Computed values

We ran HSE06 on N on As's site next to interstitial H in zinc-blende GaAs [F-43m] (remark: the host may rearrange around N_As–H_i(-1)) and found that its transition level above valence band (0/-1) is 1.09 eV and its transition level below conduction band (0/-1) is 0.26 eV. We ran r2SCAN on cubic Be<sub>13</sub>Zr [#226] and found that its mean Bader basin volume (Zr) is 14.6 Å³ and its mean Bader basin volume (Be) is 8.5 Å³. We ran r2SCAN on tetragonal ZnFeZr<sub>2</sub> [#123] and found that its unscreened plasma energy of free electrons is 3.73 eV, its least unscreened plasma energy over polarisations is 3.46 eV, its lowest plasmon is 15.31 eV, its sunlight absorbed by an opaque piece is 46 %, its daylight through a 10 nm film is 24 % and its width of hyperbolic range is 0.00 eV. We ran PBEsol on CdZnOS [P4/nmm] and found that its lowest optical phonon at the zone centre (negative if imaginary) is -111.7 cm⁻¹. We ran r2SCAN on monoclinic Ga<sub>7</sub>Au<sub>4</sub>Mg<sub>3</sub> [#12] and found that its interband ε2 (0.5 eV) is 134, its interband ε2 (0.75 eV) is 88, its interband ε2 (1 eV) is 65, its interband ε2 (1.25 eV) is 47, its interband ε2 (1.5 eV) is 37 and its interband ε2 (2 eV) is 28. When Cu at an interstitial site (Cu<sub>i</sub>) in smithsonite (zinc(II) carbonate) (under the most favorable growth conditions for the defect) is calculated with r2SCAN with HSE06 band edges, the formation energy with Fermi level at valence band top (charge 0) is 4.73 eV and the formation energy with Fermi level at valence band top (charge -1) is 9.44 eV. We ran r2SCAN+rVV10 on the hexagonal La(0001)/Ba<sub>3</sub>W<sub>2</sub>O<sub>9</sub>(11-23) interface and found that its shortest distance across is 2.32 Å and its interface dipole is 0.466 eV. We ran CAM-B3LYP on trigonal Mg<sub>3</sub>Cd<sub>3</sub>Se<sub>5</sub>Te [#156] and found that its calculated smallest direct gap is 4.386 eV. We ran r2SCAN+U on monoclinic VHf<sub>2</sub>Ba<sub>3</sub>O<sub>9</sub> [#12] and found that its mean field temperature is 21 K and its Curie Weiss temperature is -22 K. When orthorhombic Zn<sub>3</sub>AuCu<sub>4</sub> [#51] is calculated with r2SCAN, the interband ε2 (3 eV) is 8.6 and the interband ε2 (5 eV) is 5.3. We ran r2SCAN+rVV10 on TlPbPmBr6 [P-31c] and found that its volume is 37.8 Å³ per atom. We ran PET-MAD-S 1.6 (machine-learned potential) on orthorhombic MgSr<sub>2</sub>Sb<sub>2</sub> [#36] and found that its bulk modulus is 32 GPa. When monoclinic PtTa<sub>5</sub> [#12] (+1.5% (100) biaxial strain) is calculated with EAM (force field), the lowest optical phonon at the zone centre (negative if imaginary) is 67.50 cm⁻¹. We ran the RPA on the bulk modulus (on r2SCAN's orbitals) on monoclinic AlCdCuTe<sub>3</sub> [#8] and found that its bulk modulus by the RPA is 53.2 GPa. We ran r2SCAN on monoclinic Ga<sub>3</sub>Ta<sub>2</sub>Sc<sub>4</sub>C<sub>3</sub> [#15] and found that its mean Bader charge (Sc) is 1.62 e, its mean Bader charge (Ta) is 1.44 e, its mean Bader charge (Ga) is -1.04 e and its mean Bader charge (C) is -2.09 e. We ran r2SCAN on NaEuVO4 [Cmcm] and found that its electrons per atom (filled shells, Eu 5d) is 0.9, its band centre from the Fermi level (filled shells, Eu 5d) is -5.91 eV, its electrons per atom (filled shells, Eu 4f) is 6.8, its band centre from the Fermi level (filled shells, Eu 4f) is -0.21 eV, its electrons per atom (filled shells, V 3d) is 3.0 and its band centre from the Fermi level (filled shells, V 3d) is -6.32 eV. When orthorhombic TlScTe<sub>3</sub> [#36] is calculated with LDA, the density of states within about 0.2 eV of the Fermi level is 0.138 states/eV per atom. When K2SnBr6 [P21/c] is calculated with r2SCAN+rVV10, the shear modulus is 6 GPa and the Young's modulus is 16 GPa. When trigonal IrFeCsO<sub>6</sub> [#149] is calculated with r2SCAN+U, the resistivity times mean free path along worst axis is 460 ×10⁻¹⁶ Ω m². When β-niobium hemicarbide is calculated with r2SCAN, the absorption of a small sphere in water (400 to 700 nm) is 12 μm²/μm³ and the absorption of a small sphere in water (700 to 1350 nm) is 4.7 μm²/μm³. We ran r2SCAN on orthorhombic ScBiO<sub>4</sub>(100) surface [#65] (O-terminated, with BiScO<sub>2</sub> beneath, from the bulk band edges) and found that its surface electron affinity is 6.91 eV. We ran r2SCAN on IrPt2Zn3 [Cmmm] and found that its absorption of a small sphere in water (400 to 700 nm) is 18 μm²/μm³ and its absorption of a small sphere in water (700 to 1350 nm) is 5.1 μm²/μm³. We ran r2SCAN on double perovskite barium yttrium niobate and found that its volume is 15.1 Å³ per atom. Measurements on it find a volume of 14.99 Å³/atom (diffraction). We ran r2SCAN+rVV10 on orthorhombic PuAgBaS<sub>3</sub> [#63] and found that its mean Bader basin volume (Ag) is 18.8 Å³, its mean Bader basin volume (Ba) is 26.3 Å³, its mean Bader basin volume (Pu) is 20.0 Å³ and its mean Bader basin volume (S) is 27.7 Å³. When orthorhombic RuAgLi<sub>2</sub>F<sub>8</sub> [#65] is calculated with r2SCAN shifted to the HSE06 gap, the calculated onset above band gap is 0.00 eV, the onset of direct absorption at 10 per μm is 1.35 eV and the efficiency of an ideal solar cell 0.5 μm thick by direct absorption is 31.2 %. We ran r2SCAN+rVV10 on triclinic Ag<sub>3</sub>Cr(NH<sub>3</sub>)<sub>6</sub>(CN)<sub>6</sub>·2H<sub>2</sub>O [#2] and found that its electron effective mass is 4.60 electron masses. When tetragonal Ni<sub>9</sub>Ru<sub>2</sub>As [#123] is calculated with r2SCAN, the density of states within about 0.4 eV of the Fermi level is 1.540 states/eV per atom. We ran r2SCAN on orthorhombic Al<sub>5</sub>Ni<sub>2</sub>Sr [#71] and found that its field gradient Vzz (Sr) is 6.09 ×10²¹ V/m², its field gradient's asymmetry (Sr) is 0.20, its quadrupole coupling size (Sr) is 44.9 MHz, its highest NQR line (Sr) is 7.46 MHz, its field gradient Vzz (Ni) is 1.18 ×10²¹ V/m² and its field gradient's asymmetry (Ni) is 0.62. We ran mTASK on Mg2Hg2ZnTe5 [I-4m2] and found that its calculated smallest direct gap is 1.477 eV. We ran HSE06+SOC on electrons in cubic AlGa<sub>3</sub>P<sub>4</sub> [#215] and found that its Seebeck coefficient at 600 K (doping 1e+18 per cm³) is -606 μV/K, its Seebeck coefficient at 600 K (doping 1e+19 per cm³) is -408 μV/K, its Seebeck coefficient at 600 K (doping 1e+20 per cm³) is -218 μV/K and its Seebeck coefficient at 600 K (doping 1e+21 per cm³) is -86 μV/K. When trigonal GdLi<sub>3</sub>Sb<sub>2</sub> [#164] is calculated with r2SCAN+SOC, the orbital moments (spins along a, Gd) is 0.019 μB. When amorphous Ba-doped HfO<sub>2</sub> (20 cation % Ba) is calculated with r2SCAN+rVV10 (remark: a learned potential made the glass; this method failed its lab check; its conductivities tend to be low), the Allen-Feldman thermal conductivity (100 K) is 0.359 W/(m K), the Allen-Feldman thermal conductivity (150 K) is 0.482 W/(m K), the Allen-Feldman thermal conductivity (200 K) is 0.575 W/(m K), the Allen-Feldman thermal conductivity (250 K) is 0.643 W/(m K), the Allen-Feldman thermal conductivity (400 K) is 0.749 W/(m K) and the Allen-Feldman thermal conductivity (500 K) is 0.782 W/(m K).